When Cs6PtCl2 (Pnnm, #58) is calculated with r²SCAN+rVV10, the mean atomic volume is 58.2 A^3/atom. When Cr3Si-type trimolybdenum silicide is calculated with r²SCAN+SOC, the mean atomic volume is 14.6 A^3/atom. In the lab, it shows a volume of 14.64 Å³/atom (diffraction). When BaCo2O3 (I41/amd, #141) is calculated with r²SCAN, the mean atomic volume is 13.8 A^3/atom. We ran PET-OMat-S (machine-learned potential) on cadmium cyanamide (R-3m, #166) (-1.6% biaxial strain in the (0001) plane) and found that its mean atomic volume is 13.4 A^3/atom. Experiment gives unstrained CdCN2 (R-3m) a volume of 13.10 Å³/atom (diffraction).